DFT results

Ba2IF3 in P-3m1
functional: HSE06
calculated band gap: 5.89 eV

MoRh<sub>6</sub>Sc in P4/mmm, #123
functional: r2SCAN
absorption of a small sphere in water (400 to 700 nm): 7.9 μm²/μm³
absorption of a small sphere in water (700 to 1350 nm): 2.2 μm²/μm³

AlC<sub>3</sub>Nb<sub>4</sub> MAX phase
functional: r2SCAN
mean on site force constant (Nb): 281 N/m
mean on site force constant (Al): 93 N/m
mean on site force constant (C): 253 N/m

Al<sub>2</sub>BaSi<sub>2</sub> in Pnma, #62
functional: r2SCAN
field gradient Vzz (Ba): -3.40 ×10²¹ V/m²
field gradient's asymmetry (Ba): 0.69
quadrupole coupling size (Ba): 19.4 MHz
highest NQR line (Ba): 10.4 MHz

Re(0001)/SnO<sub>2</sub>(110) (rutile structure) interface
functional: r²SCAN+rVV10 with HSE06 band edges
electron barrier: -0.143 eV

hexagonal Pd₄BaB in P6/mmm, #191
functional: r2SCAN
energy of formation: -0.51 eV/atom

hexagonal CuEr₃SiS₇ in P6₃, #173
functional: r2SCAN
electronic permittivity: 6.89
ionic permittivity: 8.30
refractive index: 2.63
birefringence: 0.054
reflectance below the gap: 0.201
electronic polarisability: 37.2 Å³ per formula unit

Ni<sub>3</sub>Te<sub>4</sub>V in P-43m, #215
functional: r2SCAN
colour CIELAB (L*): 69
colour CIELAB (a*): 13
colour CIELAB (b*): -1
colour CIELAB (C*): 14

C<sub>15</sub>H<sub>8</sub>BrCl<sub>2</sub>FO in Pc, #7
functional: r²SCAN+rVV10
electron density of states mass: 10 m_e
effective density of conduction states at 300 K: 7.9e+20 per cm³
distance to the next conduction band: 0.00 eV
hole mass: 6.4 m_e
hole density of states mass: 7.8 m_e
effective density of valence states at 300 K: 5.4e+20 per cm³

Tl2Ta2O7 in Fd-3m
functional: r2SCAN
sunlight absorbed by an opaque piece: 74 %
daylight through a 10 nm film: 94 %
mean interband ε2 from 800 to 2500 nm: 11

S<sub>6</sub>Ta<sub>2</sub>Zr in C2/m, #12
functional: a learned potential, on a structure that the potential relaxed and DFT didn't
volume by a learned potential, on a structure that it relaxed and DFT didn't: 19.92 Å³ per atom
formation energy by a learned potential, on a structure that it relaxed and DFT didn't: -1.327 eV per atom
energy above rivals by a learned potential, on a structure that it relaxed and DFT didn't: 47 meV per atom

Li<sub>2</sub>N<sub>4</sub>ThW in Pc, #7
functional: r2SCAN
largest coupling of a longitudinal thickness vibration: 33.8 %
largest longitudinal piezoelectric strain coefficient: 76.5 pC/N
largest longitudinal piezoelectric stress coefficient: 2.21 C/m²
largest transverse coefficient e31,f of a clamped film: 2.12 C/m²
largest harvesting figure e31,f²/ε: 23.1 GPa
hydrostatic piezoelectric coefficient: 25.0 pC/N

cotunnite-type H<sub>2</sub>Sr
functional: optB86b-vdW
lattice constant a: 6.299 Å
lattice constant b: 3.825 Å
lattice constant c: 7.265 Å
observed: a = 6.382, b = 3.874, c = 7.322 Å (powder X-ray diffraction, on the paper's own axes)

Pd<sub>4</sub>Zn<sub>2</sub>Zr<sub>3</sub> in C2/m, #12
functional: r2SCAN
energy of formation: -0.60 eV/atom

BeH<sub>4</sub>Li<sub>2</sub> in P2<sub>1</sub>/c, #14
functional: HSE06
calculated least direct gap: 5.66 eV
calculated band gap with spin-orbit coupling: 5.66 eV

melt-quenched amorphous Y<sub>40</sub>O<sub>60</sub>, vacancy on the oxygen site (V<sub>O</sub>)
functional: HSE06
remark: this method missed its lab check; a learned potential made the glass; only 3 of 6 sites gave a value
standard deviation over sites of the vertical level above valence band (charge +2 to +1): 0.12 eV
standard deviation over sites of the vertical level above valence band (charge -2 to -1): 0.31 eV